Values from experiment

- PtTe (ZrCl-type rhombohedral, R-3m, hexagonal axes, Z = 6, 200 K, hexagonal setting, single crystal x-ray diffraction): conventional cell volume (measured) 269 Å³
- K2NiF4 (K2NiF4 type, I4/mmm, Z = 2, 298 K): conventional cell volume (measured) 210 Å³
- Hf2Au (I4/mmm, 6 atoms per cell, diffraction): conventional cell volume (measured) 121 Å³
- LaTe (NaCl type, Fm-3m, 8 atoms per cell): conventional cell volume (measured) 266 Å³
- CoVSb (half-Heusler, F-43m, Z = 4): conventional cell volume (measured) 195 Å³
- Cu4MgSn (cubic, ordered Cu2Mg (C15) type, F-43m, Z = 4, X-ray diffraction): conventional cell volume (measured) 350 Å³
- C5H4O (P-1, Z = 4, 298 K, diffraction): conventional cell volume (measured) 410 Å³
- C7H9N3 (P-1, Z = 2, 294 K, diffraction): conventional cell volume (measured) 308 Å³
- Ba2YOsO6 (cubic ordered double perovskite, Fm-3m, 40 atoms per cell, 290 K, neutron powder diffraction): conventional cell volume (measured) 583 Å³
- C10H10Cl4N2Pd (C2/m, Z = 2, 298 K, diffraction): conventional cell volume (measured) 633 Å³
- Pu2C3 (C3Pu2 type, I-43d, 40 atoms per cell): conventional cell volume (measured) 537 Å³
- C16H12O11U (P-1, 80 atoms per cell, 296 K, diffraction): conventional cell volume (measured) 888 Å³
- InPd5Se (P4/mmm, 7 atoms per cell, powder diffraction): conventional cell volume (measured) 113 Å³
- ErCr6Ge6 (P6/mmm, Z = 1, polycrystal, 295 K, powder X-ray diffraction): conventional cell volume (measured) 190 Å³
- CaSO4 (γ (soluble anhydrite), hexagonal, P6222, Z = 3, may retain under 0.05 H2O): conventional cell volume (measured) 265 Å³
- K2ZnSi2O6 (C2221, 44 atoms per cell, 293 K, diffraction): conventional cell volume (measured) 629 Å³
- Sr2FeReO6 (I4/m, 20 atoms per cell, powder, X-ray diffraction): conventional cell volume (measured) 244 Å³
- K2U3Te2O14 (P-1, 21 atoms per cell, diffraction): conventional cell volume (measured) 349 Å³
- Mg2SiO4 (Imma, Z = 8, diffraction): conventional cell volume (measured) 539 Å³
- Pb3O4 (Pbam, 28 atoms per cell, 180 K, diffraction): conventional cell volume (measured) 509 Å³
- C8H9NO3 (P21, Z = 2, 193 K, diffraction): conventional cell volume (measured) 402 Å³
- K3Fe2Se4 (Pnma, 36 atoms per cell, diffraction): conventional cell volume (measured) 1010 Å³
- EuO (Fm-3m, 8 atoms per cell, 298.15 K): conventional cell volume (measured) 136 Å³
- CuF2 (P21/c, 6 atoms per cell, diffraction): conventional cell volume (measured) 69 Å³
- Sr14Al8Ge3 (R-3, hexagonal axes, 150 atoms per cell, diffraction): conventional cell volume (measured) 4970 Å³
- C7H5ClO2 (P-1, Z = 2, 150 K, diffraction): conventional cell volume (measured) 331 Å³
- K2UO4 (tetragonal, I4/mmm, Z = 2, powder X-ray diffraction): conventional cell volume (measured) 243 Å³
- AgGaTe2 (I-42d, 16 atoms per cell, experiment): conventional cell volume (measured) 473 Å³
- C13H4F5N (P-1, 46 atoms per cell, 296 K, diffraction): conventional cell volume (measured) 515 Å³
- CoCr2O4 (cubic spinel, Fd-3m, 56 atoms per cell, ceramic, powder diffraction): conventional cell volume (measured) 579 Å³
- TaB2 (C32, P6/mmm, Z = 1): conventional cell volume (measured) 27 Å³
- Al12Re (cubic, Im-3, Z = 2): conventional cell volume (measured) 427 Å³